compound	space group	case	theory	remark	result	experiment
TlVCl$_3$	P6$_3$/mmc, no. 194	-	r2SCAN+U	-	formation energy -1.46 eV/atom	-
Sc2Ir6C	Fm-3m	-	r2SCAN, from the optical spectrum	-	plasma energy of the free electrons 4.92 eV	-
CuInTe2	I-42d	-	DFT-PBEsol	-	bulk modulus 51 GPa	bulk modulus 45.4 GPa (chalcopyrite)
K$_2$CeS$_3$	Cmmm, no. 65	-	DFT-r2SCAN	-	magnetic moment 0.00 μB/atom	-
Cr$_3$Pt	Pm$\bar{3}$n, no. 223	-	DFT-r2SCAN	-	depth of absorption at 30.4 nm by TDDFT 18.7 nm; depth of absorption at 58.4 nm by TDDFT 6.9 nm; reflectance at 30.4 nm by TDDFT 0.64 %; reflectance at 58.4 nm by TDDFT 16.7 %	-
Li$_3$TaSe$_4$	P$\bar{4}$3m, no. 215	-	r2SCAN+rVV10	-	formation energy -1.13 eV/atom	-
SrPbAsBr	Pmm2, no. 25	using the SrPbAsI cell parameters	HSE06@PBE	-	calculated smallest direct gap 1.606 eV	-
Zr$_6$CoTl$_2$	P$\bar{6}$2m, no. 189	(10$\bar{1}$0) surface plane	DFT-r2SCAN	-	surface energy 1.41 J/m2	-
CaBiS$_2$I	C2/m, no. 12	-	DFT-r2SCAN	-	density-of-states mass of the electrons 1.12 mₑ; electron mass in the lightest direction 0.20 mₑ; electron mass in the heaviest direction 3.87 mₑ; electrons' distance to the next band at their edge 0.89 eV; density-of-states mass of the holes 2.10 mₑ; hole mass in the lightest direction 1.01 mₑ	-
TiZnAl$_2$	P4/mmm, no. 123	-	phonons alone in PBEsol, at 300 K	-	mean free path of electrons at 300 K 21.7 nm	-
antifluorite Na$_2$S	-	under biaxial strain of -1.5% in the (110) plane	PBE0@PBE	-	calculated smallest direct gap 4.250 eV	-
CaF2	Fm-3m	at 8 GPa	PBE+D3(BJ)	-	hole mass (harmonic mean over directions) 1.832 m_e	-
HgCl	Cmcm, no. 63	-	r2SCAN+rVV10	-	density 7.43 g/cm³; energy above competing phases -107 meV/atom; cohesive energy 1.77 eV/atom	HgCl (I4/mmm): cohesive energy 1.6355 eV per atom (enthalpy of atomisation at 298.15 K); HgCl (calomel, tetragonal, I4/mmm): density 7.15 g/cm³
(S$_2$Cl$_3$)$_2$(SO$_4$)	C2, no. 5	-	PBE+D3	-	formation energy -0.47 eV/atom	-
PbSe	-	2D form	PET-OMAD-S (machine-learned potential)	-	lowest optical phonon at the zone centre (negative if imaginary) 139.0 cm⁻¹	-
wolframite-type ZnWO$_4$	-	(001) surface plane, 4.9 Å thick film	HSE06@PBE	-	calculated band gap 5.84 eV	-
ferroelectric LiNbO3	R3c	at 4 GPa	DFT-PBE	-	volume 10.5 Å³/atom	LiNbO3 (R3c) at ambient pressure: volume 10.55 Å³/atom (diffraction)
LiLuO$_2$	I4$_1$/amd, no. 141	-	PET-OMAD-S (machine-learned potential)	doubtful: it relaxed to a cell whose proportions differ from the given one's by over 8%	lowest optical phonon at the zone centre (negative if imaginary) -58.95 cm⁻¹	-
Mn$_2$TlAsS	I4mm, no. 107	-	DFT-r2SCAN	-	largest atomic moment 3.87 μB; magnetisation 0.00 T; lead of parallel spins over the best other order -488 meV per magnetic atom	-
Fe$_2$Co$_5$	C2/m, no. 12	-	MACE-MPA-0 (machine-learned potential)	-	bulk modulus 157 GPa	-
NaLaGeI$_3$Br$_3$	P3, no. 143	-	DFT-PBE	-	density 4.76 g/cm³; energy above competing phases 83 meV/atom; cohesive energy 3.12 eV/atom	-
Sr$_2$VSi$_2$O$_8$	P4bm, no. 100	-	r2SCAN+U	-	density 3.88 g/cm³; energy above competing phases 21 meV/atom	-
Na3N	Pm-3m	-	DFT-r2SCAN	-	calculated band gap 0.00 eV	-
WS$_2$ with 10^20.5 niobium dopant atoms per cubic centimetre, synthesized at 1100 °C with the anion share set to 0.88	-	-	VASP (PBEsol with hybrid band edges)	-	log10 of the holes per cm³ 20.50; acceptor level 0.186 eV; log10 of the solubility per cm³ 20.56; supersaturation -0.0389 eV	-
KTaO3	Pm-3m	-	PET-OMat-S (machine-learned potential)	-	mean lattice thermal conductivity at 300 K 9.949 W/(m K); mean lattice thermal conductivity at 300 K with a single isotope of each element 9.999 W/(m K)	thermal conductivity 13.4 W/(m K) (300 K, 3-omega)
ordered WS$_{1.2}$Se$_{0.8}$	Cm, no. 8	(001) in-plane biaxial strain of -2.4%, no out-of-plane cell relaxation	PBE+D3(BJ)	-	calculated band gap 0.79 eV	-
Ba$_2$ZnO$_2$I$_2$	C2/m, no. 12	-	HSE06, on the structure from r2SCAN+rVV10	-	electronic permittivity in HSE06 3.91	-
rock-salt ScSe	Fm$\bar{3}$m, no. 225	-	DFT-PBE	-	volume 20.6 Å³/atom	volume 20.09 Å³/atom (diffraction)
AcAlSi2	P-3m1	-	phonons alone in PBEsol, at 300 K	-	mean free path of electrons at 300 K 10.0 nm	-
Li2MgIn2	P4/mbm	-	r2SCAN, for the best-conducting or the mean polarisation	-	energy of the lowest plasmon for the best-conducting or the mean polarisation 11.35 eV	-
Tl$_3$Cu$_3$Ta$_2$S$_8$	C2, no. 5	-	r2SCAN+rVV10	-	formation energy -0.76 eV/atom	-
BaHgO$_2$	P6$_3$/mmc, no. 194	-	r2SCAN+rVV10	-	bulk modulus 55 GPa	-